We ran DFT-r2SCAN on orthorhombic Al7Cu5Hf [Imm2, no. 44] and found that its interband part of Im ε(ω) at a photon energy of 3 eV is 20 and its interband part of Im ε(ω) at a photon energy of 5 eV is 7.7.

When the (110) orthorhombic ZnCaO2 surface [Pna21, no. 33] (terminated by Ca over O and Zn, from the bulk band edges) is calculated with DFT-r2SCAN, the surface ionization potential is 4.77 eV.

We ran DFT-r2SCAN on orthorhombic Ta2Th2O9 [C2221, no. 20] and found that its mean atomic volume is 12.9 Å^3/atom. In experiments on Ta2Th2O9 (C2221), the volume is 12.79 Å³/atom (diffraction).

When orthorhombic GaNi2Sc2 [Immm, no. 71] is calculated with DFT-r2SCAN, the unscreened free-electron (Drude) plasma energy is 4.12 eV, the minimum unscreened ħω_p over polarizations is 2.31 eV, the ħω of the lowest plasmon is 14.03 eV, the plasmonic FOM (−Re ε/Im ε) at 633 nm is 0.02, the percentage of solar radiation absorbed by an opaque slab is 42 % and the luminous transmittance T_lum for a 10 nm thin film is 26 %.